First-principles data

At the HSE06+D3(BJ) level, triclinic Po₃Se₂S₄ (P1, #1) shows an average volume per atom of 26 A^3/atom.

At the HSE level, rhombohedral CdSnAsSb (R3m, #160) (uniaxial strain ε = +4.5% along [0001]) shows an average volume per atom of 33 A^3/atom.

At the PET-MAD-S 1.6+D3(BJ) (machine-learned potential) level, Y2ScInN4 (Cmmm) (at 8 GPa) shows an average volume per atom of 13 A^3/atom.

According to PET-OMat-S (machine-learned potential), CaZrN2 (R-3m) has an average volume per atom of 13 A^3/atom.

Experimentally, SrSiO3 (C2/c) has a volume of 14.92 Å³/atom (293 K, diffraction). According to r²SCAN, orthorhombic SrSiO₃ (P2₁2₁2₁, #19) has an average volume per atom of 14 A^3/atom.

At the r²SCAN level, rhombohedral AgZn₂Al₂ (R-3m, #166) shows an average volume per atom of 16 A^3/atom.

According to r²SCAN, hexagonal Na₄MgCdPb₂ (P-6m2, #187) has an average volume per atom of 29 A^3/atom.

According to GGA-PBEsol, ZnInGaSe3Te (P1) (-2.4% uniaxial strain along [100]) has an average volume per atom of 27 A^3/atom.

At the r2SCAN+rVV10 level, rhombohedral RaSn₃Br₈ (R-3m, #166) shows an average volume per atom of 36 A^3/atom.

At the PET-OMat-S (machine-learned potential) level, cubic NiAlPb (F-43m, #216) shows an average volume per atom of 19 A^3/atom.

According to r²SCAN, orthorhombic K₅Ti₃ON₅ (Ima2, #46) has an average volume per atom of 19 A^3/atom.

According to LDA, hexagonal SrAlSn (P6₃mc, #186) has an average volume per atom of 27 A^3/atom.